Calculated properties

With PET-MAD, harmonic (on a structure that the potential relaxed and DFT didn't), we obtain for tetragonal SrHgS$_2$ in I$\bar{4}$2d (element: Sr) a lowest optical phonon at Γ (negative if imaginary) by a learned potential of 35 cm⁻¹, a highest phonon at Γ without the LO shift by a learned potential of 263 cm⁻¹, a lowest phonon among the waves that double the cell (negative if imaginary) by a learned potential of -17 cm⁻¹, a most imaginary phonon (negative, or 0 if there is none) by a learned potential of -24 cm⁻¹ and a top of the phonon spectrum by a learned potential of 288 cm⁻¹.

With r2SCAN+U, we obtain for triclinic Mn$_2$FeWO$_6$ in P1 a volume of 11.4 Å³ per atom.

Calculations on the (111) surface plane of L12 Au$_3$Cu (d$_{slab}$ = 9.2 Å) with CHGNet 0.3.0 (machine-learned potential) yield a surface energy of 0.39 J/m².

With r²SCAN, we obtain for NaCuFe2S4 in Pmn21 a largest atomic moment of 3.37 μB, a magnetisation of 0.00 T and a lead of parallel spins over the best other order of -490 meV per magnetic atom.

Calculations on triclinic ZrW$_3$O$_8$ in P1 with PBEsol yield a mean distance from W to its 7 nearest neighbours of 2.071 Å.

With r2SCAN+rVV10, we obtain for Ba2OTe in P4/nmm a density of 5.48 g/cm³, an energy above competing phases of -47 meV/atom and a cohesive energy of 4.97 eV/atom.

Experiment gives La2CoMnO6 (P21/c) a Curie temperature of 225 K (roughly). Calculations on rhombohedral lanthanum cobalt manganite in R$\bar{3}$ (transition: Curie) with r2SCAN+U fit to orders, Monte Carlo yield a Curie temperature by the fit to orders of 243 K.

With r²SCAN, we obtain for tetragonal MnRhIr in P4/mmm (remark: the magnetic order is undecided) a largest atomic moment of 3.66 μB, a magnetisation of 0.16 T, a size of the spin polarisation at Fermi level of 13 % and a lead of parallel spins over the best other order of -319 meV per magnetic atom.

Calculations on nickeline (nickel arsenide) (ε$_{biax}$ = +2% in the (11$\bar{2}$0) plane) with PBEsol yield a density of states within about 0.2 eV of the Fermi level of 0.544 states/eV per atom, a mean Fermi velocity of 5.892 10⁵ m/s, a Drude plasma energy (mean over directions) of 6.454 eV, a resistivity times mean free path, ρλ (mean over directions) of 8.397 10⁻¹⁶ Ω m², an energy relative to the unstrained cell of 6.345 meV/atom and a mean in-plane stress, positive in tension of 3.511 GPa.

Calculations on orthorhombic W$_2$MoO$_9$ in Cmmm with LDA+U (remark: doubtful) yield a hole mass (harmonic mean over directions) of 1.722 m_e.

With r²SCAN, we obtain for tetragonal Rb$_2$MnPtF$_6$ in I4/mmm a volume of 17.1 Å³ per atom.

Experiment gives ScNiB4 (Pbam) a volume of 8.84 Å³/atom (diffraction). With PBE, we obtain for orthorhombic ScNiB$_4$ in Cmmm a volume of 8.8 Å³ per atom.